Simulation summary

Zn$_{6}$TiO$_{8}$ in Fm$\bar{3}$m, No. 225, -1.5% [111] uniaxial strain | r2SCAN | lowest zone-center optical phonon frequency (negative if imaginary) 62.73 1/cm | average high-frequency dielectric constant 4.702 | mean long-wavelength refractive index 2.168 | optical anisotropy Δn (n$_{e}$ − n$_{o}$) -0.016
face-centered cubic Pt(111) on top of orthorhombic Pd$_{7}$Se$_{4}$(010) | r2SCAN+rVV10 | work of separation 2.25 J/m2 | minimum atom–atom distance between film and substrate 2.45 Å | ΔΦ (film relative to the substrate) 0.800 eV
Ni$_{2}$Pt$_{5}$Zn in Pbam, No. 55 | r2SCAN | average atomic basin volume of nickel from Bader analysis 10.1 Å^3 | average atomic basin volume of platinum from Bader analysis 16.4 Å^3 | average atomic basin volume of zinc from Bader analysis 9.8 Å^3
α-SnS, -0.75% (001) biaxial strain | HSE06 | computed E$_{g}$^dir 1.650 eV [lab value: unstrained SnS (alpha-SnS, orthorhombic Pnma): smallest direct gap = 1.3 eV (single crystal, 300 K, spectroscopic ellipsometry)]
half-Heusler ScPtSb | r2SCAN | VB1–VB2 splitting 0.00 eV
Y3Cu2Ga7 in Cmmm | r2SCAN | yttrium 4d density of states at the Fermi energy per eV per yttrium atom 0.69 | copper 3d density of states at the Fermi energy per eV per copper atom 0.13 | gallium 4s density of states at the Fermi energy per eV per gallium atom 0.041 | gallium 4p density of states at the Fermi energy per eV per gallium atom 0.26
BaFeSi4O10 in P21212 | r2SCAN+U | dν/dP of the highest-wavenumber mode 0.5 cm-1/GPa | Grüneisen parameter of the highest-frequency mode 0.02 | elastic bulk modulus 55 GPa [lab value: BaFeSi4O10 (gillespite I (tetragonal), P4/ncc): bulk modulus = 62 GPa (single crystal, isothermal, static compression)]
Ba$_{2}$Sr$_{8}$Mg in C2/m, No. 12 | r2SCAN (remark: metallic, and in good metals electrons carry most of the heat) | bulk-to-shear modulus ratio 1.81 | longitudinal wave speed c$_{L}$ 2.73 km/s | transverse sound velocity 1.54 km/s | Debye sound velocity v$_{D}$ 1.71 km/s | Debye temperature (Θ$_{D}$) 135 K | minimum lattice contribution to the thermal conductivity 0.23 W/(m K)
NaAg$_{3}$TiS$_{4}$ in P$\bar{4}$3m, No. 215 | r2SCAN | convex hull distance ΔE$_{hull}$ 0.0 meV per atom | cohesive energy of the solid 3.74 eV/atom | crystallographic density D$_{x}$ 3.97 g/cm^3
Rb$_{3}$RuO$_{3}$ in Cmcm, No. 63 | r2SCAN | total magnetic moment per atom 0.00 μB/atom
CaLaCuTeSe$_{2}$ in Cmcm, No. 63 | r2SCAN+rVV10 | La quadrupolar coupling constant C$_{Q}$ (absolute value) 22.9 MHz | highest zero-field quadrupole resonance frequency of the La nuclei 4.91 MHz | copper electric field gradient (V$_{zz}$) 1.32 ×10²¹ V/m² | quadrupole asymmetry parameter for copper 0.67 | Cu quadrupolar coupling constant C$_{Q}$ (absolute value) 7.00 MHz | highest zero-field quadrupole resonance frequency of the Cu nuclei 3.75 MHz
HfO$_{2}$ glass, $\mathrm{Re_{Hf}}$, site-averaged | HSE06 (remark: this method missed its lab check; a learned potential made the glass) | +1 → +2 charge transition level above the valence band top, atoms fixed in the relaxed structure of charge state +1 0.82 eV | vertical CTL (+1 → +2) depth from the CBM 4.80 eV | +1 → 0 charge transition level above the valence band top, atoms fixed in the relaxed structure of charge state +1 4.07 eV | vertical CTL (+1 → 0) depth from the CBM 1.55 eV | 0 → +1 charge transition level above the valence band top, atoms fixed in the relaxed structure of charge state 0 1.62 eV | vertical CTL (0 → +1) depth from the CBM 3.99 eV
Fe$_{3}$Pt in Fm$\bar{3}$m, No. 225 | r2SCAN | bulk modulus 199 GPa
C$_{2}$H$_{7}$NaO$_{4}$S$_{2}$ in Pna2$_{1}$, No. 33 | HSE06 | computed monolayer band gap 5.56 eV
C$_{16}$H$_{38}$N$_{4}$O$_{4}$ in P$\bar{1}$, No. 2 | r2SCAN+rVV10 | convex hull distance ΔE$_{hull}$ 55 meV per atom | cohesive energy of the solid 4.26 eV/atom | crystallographic density D$_{x}$ 1.26 g/cm^3
Na$_{5}$Dy$_{4}$Si$_{4}$O$_{16}$F in I$\bar{4}$, No. 82 | r2SCAN | bulk-to-shear modulus ratio 2.14 | longitudinal wave speed c$_{L}$ 6.03 km/s | transverse sound velocity 3.23 km/s | Debye sound velocity v$_{D}$ 3.61 km/s | Debye temperature (Θ$_{D}$) 470 K | minimum lattice contribution to the thermal conductivity 1.3 W/(m K)
spinel CuRh2S4 in Fd-3m | PBE | total magnetic moment per atom 0.00 μB/atom
CaGeTe$_{2}$ in R$\bar{3}$m, No. 166 | r2SCAN+rVV10 | electron effective mass m$_{n}$* (density of states) 1.1 m₀ | CB effective density of states at 300 K 2.7e+19 cm⁻³ | gap to the next-higher conduction band 0.00 eV | hole effective mass 0.82 m₀ | hole density-of-states effective mass 1.0 m₀ | effective density of states in the valence band at 300 K 2.5e+19 cm⁻³
GaGeSe in R-3m, sheet, 2 layers | rVV10 | cleavage energy E$_{cl}$ 0.34 J/m2
Al$_{2}$B$_{3}$ in R$\bar{3}$m, No. 166 | LDA | computed band gap E$_{g}$ 0.00 eV
Cs$_{5}$At$_{2}$Cl$_{3}$ in C2/m, No. 12 | r2SCAN+rVV10 | convex hull distance ΔE$_{hull}$ 61 meV per atom | crystallographic density D$_{x}$ 4.01 g/cm^3 | energy of formation including the spin-orbit interaction -1.945 eV/atom
WSb$_{2}$O$_{6}$ in P$\bar{1}$, No. 2 | r2SCAN | bulk-to-shear modulus ratio 1.53 | longitudinal wave speed c$_{L}$ 3.87 km/s | transverse sound velocity 2.29 km/s | Debye sound velocity v$_{D}$ 2.54 km/s | Debye temperature (Θ$_{D}$) 311 K | minimum lattice contribution to the thermal conductivity 0.80 W/(m K)
Cr$_{2}$CP$_{2}$ in C2/m, No. 12, fixed V$_{2}$CP$_{2}$ cell | rVV10 | density of states N(E) averaged over approximately E$_{F}$ ± 0.2 eV 0.899 states/eV per atom
La$_{4}$GaTe$_{3}$ in P2/c, No. 13 | r2SCAN | ħω_p (r²SCAN) 2.48 eV | ρ(300 K) for 8 nm × 8 nm wire from r2SCAN 92.2 μΩ-cm | ρ$_{ph}$(77 K) from Ziman's formula with r2SCAN 9.35 μΩ-cm | r2SCAN Drude scattering time τ at 300 K 16.2 fs | temperature coefficient of resistivity (TCR) due to electron-phonon scattering at 300 K, calculated with r2SCAN 0.348 % per K | maximum-to-minimum directional resistivity ratio from the r²SCAN functional 1.18
AuSn4SeS2 in P2/m | r2SCAN | wavelength of the reflectance dip 520 nm | reflectance at the local minimum of the reflection spectrum 56 %
Ti$_{2}$AlC in R$\bar{3}$m, No. 166, -1.5% (11$\bar{2}$0) biaxial strain | HISS | lowest zone-center optical phonon frequency (negative if imaginary) 200.2 1/cm
Zr$_{2}$CuAl in P4/mmm, No. 123 | r2SCAN | worst-axis ρ$_{0λ}$ 32.8 ×10⁻¹⁶ Ω m²
GeTa(PO$_{4}$)$_{3}$ in R3c, No. 161 | r2SCAN (remark: has imaginary modes) | frequency of the most unstable phonon mode -43 1/cm | maximum phonon frequency 1291 1/cm
C$_{24}$H$_{30}$Cl$_{2}$N$_{2}$O$_{6}$ in P$\bar{1}$, No. 2 | r2SCAN+rVV10 | convex hull distance ΔE$_{hull}$ 162 meV per atom | cohesive energy of the solid 4.76 eV/atom | crystallographic density D$_{x}$ 1.44 g/cm^3
Ca3GeN3 in R-3, temperature: 300 | PBEsol | phonon thermal conductivity κ$_{ph}$ in the best heat-conducting direction at 300 K (Boltzmann transport, PBEsol functional) 6.34 W/(m K) | PBEsol-BTE mean phonon thermal conductivity at 300 K neglecting phonon-isotope scattering 6.22 W/(m K) | PBEsol-BTE ratio of four-phonon to total scattering for heat-transporting modes at T = 300 K 4.4 % | thermal-conductivity-weighted median phonon mean free path Λ$_{50}$ at 300 K (Boltzmann transport, PBEsol) 50.0 nm | phonon thermal conductivity in the a direction at 300 K from the BTE with PBEsol force constants 6.34 W/(m K) | lattice thermal conductivity along the b axis at 300 K from the Boltzmann transport equation with PBEsol 6.34 W/(m K)
InTaO$_{4}$ in I4$_{1}$md, No. 109 | r2SCAN | bulk-to-shear modulus ratio 2.56 | longitudinal wave speed c$_{L}$ 6.31 km/s | transverse sound velocity 3.20 km/s | Debye sound velocity v$_{D}$ 3.58 km/s | Debye temperature (Θ$_{D}$) 462 K | minimum lattice contribution to the thermal conductivity 1.3 W/(m K)
monolayer MoSSe (Se side down) contacted by Fe(100) | r2SCAN+rVV10 | unrelaxed work of adhesion 1.11 J/m2 | height of the monolayer above the substrate surface 2.44 Å | contact work function 3.84 eV | change in E$_{vac}$ after adding the 2D layer 1.14 eV